First-principles data

Formula & Symmetry & expt. & Theory & Heat of formation [eV per atom] \\
\hline
D022 VAl3 & I4/mmm & formation enthalpy -111 kJ/mol (at 298 K, by calorimetry) & PBEsol & -0.29 \\
HfTc2Al & No. 225 & - & PBEsol & -0.30 \\